Calculated properties

## PbSiGe2 (space group Pmm2, No. 25)
HSE06 results
atomic volume: 26.1 Å³ per atom

## LaCuIn intermetallic (space group P-62m, No. 189)
r2SCAN+rVV10 results
atomic volume: 23.1 Å³ per atom

## CsCl-type CoGa, +3% isotropic strain within the (111) plane
r2SCAN results
atomic volume: 12.0 Å³ per atom
experiment: unstrained CoGa (Pm-3m): volume = 11.98 Å³/atom (diffraction)

## K4IBrCl2F4 (space group Amm2, No. 38), -3% isotropic strain within the (001) plane
PBEsol results
atomic volume: 23.4 Å³ per atom